crystal; symmetry; system; method; result; experiment
BaB2S6; Cmce; at T = 300 K; DFT-r2SCAN; "frequency at 50% cumulative lattice thermal conductivity for 100 nm grains 68 cm^-1; frequency at 90% cumulative lattice thermal conductivity for 100 nm grains 254 cm^-1"; -
PtSn4; Ccce; -; DFT-PBEsol; average volume per atom 23 Å^3/atom; volume 23.39 Å³/atom (diffraction)
Ba2Zn7F18; P-1; -; TASK; computed Eg,dir^TASK − Eg,fund^TASK 0.04 eV; -
Ti4Fe5Zn; P4/mmm; -; DFT-r2SCAN; "Curie point Tc 1230 K; mean-field ordering temperature 1520 K; Curie–Weiss θ 1450 K"; -